PBEsol predicts that CaCN2 (R-3m) (at 4 GPa) has an atomic volume of 13.5 Å^3/atom. In the lab, CaCN2 (R-3m) at ambient pressure shows a volume of 14.54 Å³/atom (diffraction).
r2SCAN predicts that Be3 Co2 (P-3m1) (non-spin-polarized) has a mass per unit volume of 4.92 g/cm^3, an atomization energy per atom of 3.95 eV/atom and a N(E_F) of 0.72 per eV per atom.